- FeHC5O4 (C2/m, Z = 4, 293 K, diffraction): unit cell volume (experimental) 454.5 Å³, or 10.33 Å³ per atom
- Li2B2S5 (Cmcm, Z = 4, diffraction): unit cell volume (experimental) 700.3 Å³, or 19.45 Å³ per atom
- Na3AlF6 (P21/c, 20 atoms per cell, diffraction): unit cell volume (experimental) 234.9 Å³, or 11.75 Å³ per atom
- K2Ni12As7 (P-6, Z = 1, diffraction): unit cell volume (experimental) 288.2 Å³, or 13.72 Å³ per atom